Calculated properties

We ran HSE06 on Cs<sub>2</sub>I<sub>6</sub>Sn double perovskite and found that its calculated bandgap energy is 0.99 eV.
When Li<sub>2</sub>NaSb (Fm-3m, no. 225) (at 2.5 GPa) is calculated with GW (G0W0 from PBE), the calculated bandgap energy is 1.54 eV.
When 1T-S<sub>2</sub>Sn is calculated with HSE06+D3, the calculated bandgap energy is 2.19 eV. As measured, it has a band gap of 2.2 eV (n-type).
When Na2LiPd3 (R-3m) is calculated with r2SCAN, the calculated bandgap energy is 0.00 eV.
When LaBiO3 (P3m1) is calculated with r2SCAN, the calculated bandgap energy is 3.38 eV.
We ran r2SCAN on RhZr2Se6 (R-3) and found that its calculated bandgap energy is 0.00 eV.
We ran r²SCAN+rVV10 on PtSi2P2 (Cc) and found that its calculated bandgap energy is 0.57 eV.
We ran r²SCAN+rVV10 on YTeI (Pmmn) and found that its calculated bandgap energy is 1.67 eV.
When B<sub>2</sub>NaO<sub>6</sub>Ta (Cm, no. 8) is calculated with HSE06, the calculated bandgap energy is 5.56 eV.
We ran HSE06 on F<sub>6</sub>LiScTl<sub>2</sub> (P-3m1, no. 164) and found that its calculated bandgap energy is 6.10 eV.
We ran HSE06 on AgCl<sub>6</sub>Cs<sub>2</sub>Li (I4/mmm, no. 139) and found that its calculated bandgap energy is 1.28 eV.
We ran r2SCAN on Br<sub>6</sub>HfK<sub>2</sub> (P2<sub>1</sub>/c, no. 14) and found that its calculated bandgap energy is 3.80 eV.
When BaLaO<sub>6</sub>PPb (F-43m, no. 216) (+3% biaxial strain in the (001) plane) is calculated with HSE06@PBE, the calculated bandgap energy is 4.25 eV.
When GeMg<sub>2</sub>O<sub>4</sub> (Pnma, no. 62) is calculated with HSE06, the calculated bandgap energy is 5.50 eV. As measured, GeMg2O4 (spinel, Fd-3m) has an optical gap of 5.1 eV (film, spectroscopic ellipsometry).
We ran HSE06 on BiO<sub>6</sub>Ra<sub>2</sub>Ta (C2, no. 5) and found that its calculated bandgap energy is 3.21 eV.
When BaRaSe<sub>6</sub>Ti<sub>2</sub> (Pmn2<sub>1</sub>, no. 31) is calculated with HSEsol, the calculated bandgap energy is 0.23 eV.
We ran evGW0 on Ag<sub>2</sub>BCsS<sub>3</sub> (Pmmn, no. 59) and found that its calculated bandgap energy is 2.40 eV.
We ran HSE06 on InNaS<sub>4</sub>Zn<sub>2</sub> (R-3m, no. 166) and found that its calculated bandgap energy is 3.20 eV.
We ran HSE06 on PbBrF (Pnma) and found that its calculated bandgap energy is 4.27 eV.
When Bi<sub>2</sub>O<sub>12</sub>Th<sub>3</sub>Y<sub>2</sub> (I4/mmm, no. 139) is calculated with HSE06, the calculated bandgap energy is 0.80 eV.
We ran r2SCAN on MgMo<sub>3</sub>S<sub>3</sub>Se (P1, no. 1) and found that its calculated bandgap energy is 1.34 eV.
When BiPb<sub>2</sub> (I4/mmm, no. 139) is calculated with r2SCAN, the calculated bandgap energy is 0.00 eV.
We ran r²SCAN+rVV10 on Ba<sub>2</sub>Eu<sub>2</sub>OSb<sub>2</sub> (I4/mmm, no. 139) and found that its calculated bandgap energy is 0.00 eV.
We ran r2SCAN on F<sub>6</sub>FeMg (P4<sub>2</sub>nm, no. 102) and found that its calculated bandgap energy is 0.64 eV.
When BiBr<sub>2</sub>O<sub>2</sub>Y (Pmma, no. 51) is calculated with HSE06, the calculated bandgap energy is 4.32 eV.
We ran r2SCAN on C<sub>2</sub>NaSi (P-3m1, no. 164) and found that its calculated bandgap energy is 1.48 eV.
We ran r2SCAN on CaAl2Si2-type As<sub>2</sub>BaCd<sub>2</sub> (P-3m1, no. 164) and found that its calculated bandgap energy is 0.72 eV. Experimentally, it has a band gap of 0.73 eV (powder, photoluminescence).
When CsTiBO4 (P63mc) is calculated with HSE06, the calculated bandgap energy is 5.62 eV.
We ran PBEsol on LuSe<sub>2</sub>Tl (R-3m, no. 166) (on the lattice of ScTlSe2) and found that its calculated bandgap energy is 0.56 eV.
We ran HSE06@PBE on a sheet of MoSSe (+1.5% biaxial strain in its plane) and found that its calculated bandgap energy is 1.78 eV.
We ran HSE06 on KPd<sub>2</sub>Se<sub>3</sub> (R-3m, no. 166) and found that its calculated bandgap energy is 1.20 eV.
When S<sub>3</sub>Se<sub>5</sub>W<sub>4</sub> (Cm, no. 8) (Cm order with 40% unlike pairs) is calculated with r²SCAN+rVV10, the calculated bandgap energy is 1.04 eV.